Formula  Space group  System  observed  Functional  Result
AlZn$_4$Sc$_5$  P4/mmm  -  -  DFT (r2SCAN)  energy above the convex hull 0.0 meV per atom; cohesive energy (E$_{coh}$) 3.39 eV atom⁻¹; DOS at E$_F$ 0.67 per eV per atom; bare electronic specific heat coefficient γ 15.8 mJ/(mol K²); density 4.58 g/cm^3
Co$_2$RhHf$_3$  P4/mmm  -  -  PBEsol+DMFT  linear specific heat coefficient γ 21.246 mJ/(mol K²)
GaCd$_2$AgTe$_4$  I-42m  -  -  r2SCAN+rVV10  heat capacity at 50 K and constant volume 101.6 J/(mol K); heat capacity at 100 K and constant volume 158.4 J/(mol K); heat capacity at 200 K and constant volume 187.2 J/(mol K); heat capacity at 298 K and constant volume 193.6 J/(mol K); heat capacity at 600 K and constant volume 198.4 J/(mol K); heat capacity at 1000 K and constant volume 199.2 J/(mol K)
Cr$_2$V  I4/mmm  -  -  PBEsol+DMFT  linear specific heat coefficient γ 3.795 mJ/(mol K²)
Al$_4$InN$_5$  Cmc2$_1$  -  -  r2SCAN+rVV10, harmonic, at constant volume  r2SCAN harmonic phonon heat capacity at 298 K 158 J/(mol K)
MoP  P-6m2  -2% biaxial strain in the (11-20) plane  MoP (P-6m2): Sommerfeld coefficient = 2.38 mJ/(mol K²) (from the heat capacity, on a single crystal)  PBEsol+DMFT  linear specific heat coefficient γ 2.044 mJ/(mol K²)
Zr$_5$C$_4$O  R-3m  -  -  r2SCAN, harmonic, at constant volume  r2SCAN harmonic phonon heat capacity at 298 K 195 J/(mol K)
Ga$_3$AgPt$_{12}$  P4/mmm  -  -  DFT (r2SCAN)  energy above the convex hull 43 meV per atom; cohesive energy (E$_{coh}$) 5.30 eV atom⁻¹; DOS at E$_F$ 0.90 per eV per atom; bare electronic specific heat coefficient γ 33.8 mJ/(mol K²); density 18.25 g/cm^3; formation energy per atom including spin-orbit coupling -0.300 eV atom⁻¹